Q: What does r2SCAN give for Sc<sub>2</sub>Ru<sub>3</sub>Sn<sub>5</sub> in I-43m, cubic?
A: The ⟨q<sub>Bader</sub>⟩(Sc) is 1.54 e, the ⟨q<sub>Bader</sub>⟩(Ru) is -1.11 e and the ⟨q<sub>Bader</sub>⟩(Sn) is 0.05 e.

Task: estimate the r2SCAN result for Nd2SiO5 in P21/c.
Answer: elastic constant C<sub>44</sub> 81.7 GPa, elastic constant C<sub>55</sub> 76.2 GPa, elastic constant C<sub>66</sub> 73.3 GPa, elastic constant C<sub>15</sub> -1.6 GPa, elastic constant C<sub>25</sub> 17.5 GPa and elastic constant C<sub>35</sub> 2.4 GPa

Task: estimate the r2SCAN+rVV10 result for C<sub>10</sub>H<sub>18</sub>N<sub>8</sub>NiO<sub>2</sub> in P-1, triclinic.
Answer: hull distance 242 meV/atom, cohesive energy 4.43 eV/atom and density ρ 1.75 g/cm^3

Q: What does r2SCAN give for HfV<sub>4</sub>Mo in F-43m, cubic?
A: The ε<sub>2</sub>^inter(0.5 eV) is 60, the ε<sub>2</sub>^inter(0.75 eV) is 58, the ε<sub>2</sub>^inter(1 eV) is 43, the ε<sub>2</sub>^inter(1.25 eV) is 38, the ε<sub>2</sub>^inter(1.5 eV) is 43 and the ε<sub>2</sub>^inter(2 eV) is 43.

Task: estimate the r2SCAN result for Ag<sub>3</sub>Pd<sub>3</sub>IrO<sub>8</sub> in C2/m, monoclinic.
Answer: silver 4d density of states at the Fermi energy per eV per silver atom 0.077, palladium 4d density of states at the Fermi energy per eV per palladium atom 0.17, iridium 5d density of states at the Fermi energy per eV per iridium atom 0.91 and oxygen 2p density of states at the Fermi energy per eV per oxygen atom 0.16

Task: estimate the MS-PBEl result for Ag2O in Fm-3m.
Answer: V/N 15.9 Å3/atom
In experiments on Ag2O (Pn-3m), the volume is 17.50 Å³/atom (diffraction).

Q: What does PBEsol give for Cd<sub>5</sub>ZnSe<sub>2</sub>S<sub>2</sub>Te<sub>2</sub> in Cm, monoclinic?
A: The formation energy per atom is -0.52 eV/atom.

Task: estimate the r2SCAN result for ZrTa<sub>2</sub>NbN<sub>4</sub> in P4mm, tetragonal.
Answer: formation energy per atom -1.27 eV/atom

Q: What does r2SCAN give for Cs<sub>2</sub>SeBr<sub>2</sub>F<sub>4</sub> in I4/mmm, tetragonal?
A: The r²SCAN energy gap without spin-orbit interaction is 1.84 eV.

Task: estimate the r2SCAN+rVV10 result for the (100) CrO<sub>3</sub> surface in Pnma, orthorhombic (spin polarisation off).
Answer: specific surface energy 0.18 J m-2

Task: estimate the LAK result for a neutral Mg-on-Y antisite in Mg5Y in R32 (24-atom cell, Mg-rich) (remark: doubtful: it includes the strain energy of another functional's geometry).
Answer: E<sub>form</sub> 0.05 eV

Task: estimate the HSE06 result for Ca3PBr3 in Pm-3m, no. 221 (same cell size and shape as Ca3AsBr3).
Answer: calculated E<sub>g</sub> 2.63 eV

Task: estimate the r2SCAN result for Y<sub>2</sub>Pd<sub>3</sub>AuGa<sub>4</sub> in P-4m2, tetragonal.
Answer: σ<sub>abs</sub>/V for a small spherical nanoparticle in water at λ = 400–700 nm 30 μm²/μm³ and σ<sub>abs</sub>/V for a small spherical nanoparticle in water at λ = 700–1350 nm 4.6 μm²/μm³

Task: estimate the MS0 result for CaMg<sub>2</sub>MnSe<sub>4</sub> in Fmmm, orthorhombic.
Answer: largest on-site spin moment 4.423 μB

Task: estimate the r2SCAN result for Ag<sub>4</sub>ClF<sub>3</sub> in Pmmn, orthorhombic.
Answer: hull distance 17 meV/atom, cohesive energy 2.94 eV/atom and density ρ 6.72 g/cm^3

Q: What does r2SCAN give for CaAg11Al in C2/m?
A: The R(450 nm) is 77 %, the R(550 nm) is 82 %, the R(633 nm) is 83 % and the R(650 nm) is 84 %.

Q: What does r2SCAN give for Eu<sub>6</sub>UO<sub>12</sub> in R-3, rhombohedral?
A: The Eu 5d orbital occupancy per atom is 1.1, the occupied Eu 5d band center relative to the valence band maximum is -3.01 eV, the Eu 4f orbital occupancy per atom is 6.2, the occupied Eu 4f band center relative to the valence band maximum is -0.99 eV, the U 6d orbital occupancy per atom is 1.7 and the occupied U 6d band center relative to the valence band maximum is -4.18 eV.

Q: What does r2SCAN give for the (010) kyanite-type Al<sub>2</sub>GeO<sub>5</sub> surface (outermost layer Al<sub>2</sub>O<sub>4</sub>, subsurface AlGe<sub>2</sub>O<sub>4</sub>)?
A: The O surface-atom displacement along the outward normal, referenced to the slab center is 0.00 Å and the Al surface-atom displacement along the outward normal, referenced to the slab center is -0.35 Å.

Task: estimate the r2SCAN+U result for Sr<sub>3</sub>Ti<sub>2</sub>TaO<sub>9</sub> in P-3m1, trigonal.
Answer: compression modulus 182 GPa

Task: estimate the r2SCAN+rVV10 with HSE06 band edges result for Fm-3m Ag(100) on P4/nmm CaHI(001), fit 2 (remark: this method failed a lab check: a barrier's change between two metals on one substrate).
Answer: electron injection barrier 0.844 eV and hole injection barrier 3.07 eV

Task: estimate the r2SCAN result for Pb<sub>2</sub>B<sub>2</sub>S<sub>5</sub> in P4<sub>1</sub>2<sub>1</sub>2, tetragonal.
Answer: V/N 20.5 Å3/atom
Measurements on it find a volume of 19.92 Å³/atom (diffraction).

Task: estimate the LDA result for substitutional Au on the Cu site (AuCu) in TiAgCu<sub>4</sub> in F-43m, cubic (1 out of 16).
Answer: DOS near E<sub>F</sub> (about ±0.4 eV) 0.642 states/eV per atom

Task: estimate the HSE06 result for the (001) Co<sub>6</sub>Cu surface in C2/m, monoclinic (22.0-Å-thick slab).
Answer: calculated E<sub>g</sub> 0.00 eV

Q: What does HSE06 give for substitutional C on the N site (CN) in YAl<sub>3</sub>N<sub>4</sub> in Cm, monoclinic (Wyckoff position 2a (0.57, 0, 0.27))?
A: The no-phonon line energy for hole trapping by the defect in charge state -1 is 2.12 eV, the relaxation energy for hole capture in charge state -1 is 0.57 eV, the avg. phonon energy (h⁺ capture at q = -1) is 70 meV, the lower bound on the Huang–Rhys factor S for hole capture in charge state -1 is 8.2, the classical barrier for nonradiative hole capture in charge state -1 is 1.07 eV and the free-to-bound emission peak (radiative hole capture, initial q = -1) is 1.55 eV.